DFT results

- Sr2BiFeO6 in I4/m: r2SCAN+U electron band mass 0.55 m_0
- Hf₃Si₂GeN₈ in Cm, P = 10 GPa: LAK electron band mass 0.29 m_0
- LaCe₃O₄Br₄ in Amm2: r2SCAN+rVV10 electron band mass 2.20 m_0
- Pb₂OsO₅(OH) in Cm: r²SCAN electron band mass 2.30 m_0
- LaCr(AsO₄)₂ in P3̄m1: r2SCAN+U electron band mass 3.30 m_0
- magnesium zinc tungsten nitride (MgZnW₂N₄) in P3̄m1: r²SCAN electron band mass 0.59 m_0
- sodium lanthanum holmium telluride (Na₂LaHoTe₄) in P2/m: r2SCAN+rVV10 electron band mass 0.52 m_0
- Sr2ScMoO6 in P-1: r2SCAN+U electron band mass 1.00 m_0
- Mg₂TeS in R3m: r2SCAN+rVV10 electron band mass 0.27 m_0
- VN3S2Br2 in P-1: r2SCAN+rVV10 electron band mass 9.10 m_0
- orthorhombic PbZrO₃: HSE06 with spin-orbit coupling where it matters, over all directions electron band mass 0.42 m_0
- CaAu2SiTe4 in I222: r2SCAN+rVV10 electron band mass 0.38 m_0
- K₂HgBr₂Cl₂ in Pbam: r2SCAN+rVV10 electron band mass 0.51 m_0
- BaAgTeBr in P4/nmm: r2SCAN+rVV10 electron band mass 0.33 m_0
- cobalt indium oxide (Co₂In₂O₇) in I4₁/amd: r2SCAN+U electron band mass 0.97 m_0
- strontium silver oxide (SrAgO₂) in C2/m: r²SCAN electron band mass 0.70 m_0
- RbHSO₄ in P2₁/c: r²SCAN electron band mass 0.53 m_0
- thallium actinium bismuth sulfide (Tl₂AcBiS₄) in P2/m: r2SCAN+rVV10 electron band mass 0.25 m_0
- sodium lithium lanthanum phosphide (NaLi₂LaP₂) in P3̄m1: r²SCAN electron band mass 0.49 m_0
- thallium manganese bromide (Tl₂MnBr₅) in Cm: r2SCAN+U+rVV10 electron band mass 1.60 m_0
- barium iridium oxide (Ba₂IrO₄) in P4/mmm: r²SCAN electron band mass 11.00 m_0
- In₂Al₂PSb₃ in Cm: HSEsol electron band mass 0.09 m_0
- C12H4N2Te2 in P-1: rVV10 electron band mass 1.49 m_0
- rubidium mercury beryllium fluoride (RbHgBeF₆) in C2: r²SCAN electron band mass 24.00 m_0
- BaAgCuSeS in C2/m: r²SCAN (remark: doubtful) electron band mass 0.51 m_0
- KCO₂N₃ in P2₁/c: r²SCAN electron band mass 6.40 m_0
- C30H40S8 in P-1: r2SCAN+rVV10 electron band mass 6.70 m_0
- BiAsO₃ in P2₁/m: r2SCAN+rVV10 electron band mass 0.64 m_0
- TlNpWO6 in C2/m: r²SCAN electron band mass 0.76 m_0
- InCuS2 in R-3m: LDA electron band mass 0.35 m_0 [expt.: InCuS2 (I-42d): electron mass = 0.16 m_e]
- lithium silver chromium chloride (Li₄AgCrCl₈) in Cmmm: r2SCAN+U electron band mass 4.60 m_0
- potassium aluminum hydride (KAlH₄) in I4₁/a: r²SCAN electron band mass 0.73 m_0